Crystal; Space group; Case; observed; Theory; Remark; top zone-centre optical mode [cm⁻¹]
ordered Cs0.5Na0.5NbO3; Pm; -; -; PBEsol; "doubtful: it relaxed to a cell whose proportions differ from the given one's by over 8%; without LO-TO splitting"; 846
La3Y3Zn3AlIn2; Imm2; -; -; r2SCAN; without LO-TO splitting; 235
Ba2MgAl2As4; C2/m; -; -; r2SCAN+rVV10; without LO-TO splitting; 390
BaAg2SnS4; I222; -3.6% [010] uniaxial strain; -; PBEsol; without LO-TO splitting; 346
C6H8O2; C2/c; at p = 4 GPa; -; rVV10; without LO-TO splitting; 3160
CaAg2Se2; P-3m1; -; -; r2SCAN; without LO-TO splitting; 190
Cs2CaCd2S4; C2/m; +2.4% strain along the [100] axis, no transverse cell relaxation; -; r2SCAN; without LO-TO splitting; 289
C12H30I4N2; C2/m; at p = 6 GPa; C12H30I4N2 (C2/m) at ambient pressure: highest zone-centre phonon 3011 cm⁻¹ (ATR infrared); PBEsol; without LO-TO splitting; 3103
Ta3Ir5; Amm2; -; -; r2SCAN; without LO-TO splitting; 212
Ba3Fe2NbO9; P-3m1; -; -; r2SCAN+U; without LO-TO splitting; 751
CsEuCl3 (cesium europium trichloride); Pm-3m; -; -; r2SCAN+rVV10; without LO-TO splitting; 245
TiRuAuSn; I-4m2; -; -; PBEsol; without LO-TO splitting; 242
Ga4NSb3; Pmm2; -; -; PBEsol; without LO-TO splitting; 528
Sr2F5; Ibam; -; -; r2SCAN; "has imaginary modes; without LO-TO splitting"; 328
Ba2InO3Cl; P4/nmm; -; -; r2SCAN; without LO-TO splitting; 575
Al3As2Sb; Imm2; +4.5% biaxial strain in the (010) plane; -; PBEsol; without LO-TO splitting; 329
Al3PAs2; I-4m2; at p = 3 GPa; -; PBEsol; without LO-TO splitting; 439
YTiGe; P4/nmm; on the lattice of YZrGe; -; PET-OMAD-S (machine-learned potential); without LO-TO splitting; 236
KCaMnCl5; C2/c; -; -; r2SCAN+U+rVV10; "has imaginary modes; without LO-TO splitting"; 320
SnGe; P-6m2; -; -; GFN1-xTB (tight binding); without LO-TO splitting; 265
Zr2Ga3; Fdd2; -; -; r2SCAN; without LO-TO splitting; 247
EuNiGe3; I4mm; -; -; HSE06; without LO-TO splitting; 248
C4H10Cl2FeN2; C2/c; -; -; r2SCAN+rVV10; without LO-TO splitting; 3343
Ti2ZrVGe2; P-4m2; biaxially strained by -1.5% in the (001) plane; -; r2SCAN; without LO-TO splitting; 340